DFT results

Q: What does PBE give for β-Sn (at p = 2 GPa)?
A: The volume is 27 Å³/atom.
Measurements on Sn (I41/amd) at ambient pressure find a volume of 27.05 Å³/atom (diffraction).

Task: estimate the EAM (force field) result for base-centered orthorhombic (BCO) NiTi (remark: doubtful: it relaxed to a cell whose proportions differ from the given one's by over 8%).
Answer: volume 14 Å³/atom
When NiTi (P21/m) is measured, the volume is 13.64 Å³/atom (diffraction).

Q: What does r2SCAN give for CdNb3 in Pm-3n?
A: The volume is 18 Å³/atom.

Q: What does r2SCAN give for PbCaLi2 in Fm-3m?
A: The volume is 21 Å³/atom.

Task: estimate the r2SCAN result for CoTiB in P-62m.
Answer: volume 10 Å³/atom

Task: estimate the PBEsol result for BaSiF6 in R-3m.
Answer: volume 13 Å³/atom
As measured, it has a volume of 13.08 Å³/atom (diffraction).

Q: What does r²SCAN+rVV10 give for CuYBaTe3 in Cmcm?
A: The volume is 31 Å³/atom.
When it is measured, the volume is 30.44 Å³/atom (diffraction).

Task: estimate the r2SCAN result for Tl2I3Br in I4mm.
Answer: volume 42 Å³/atom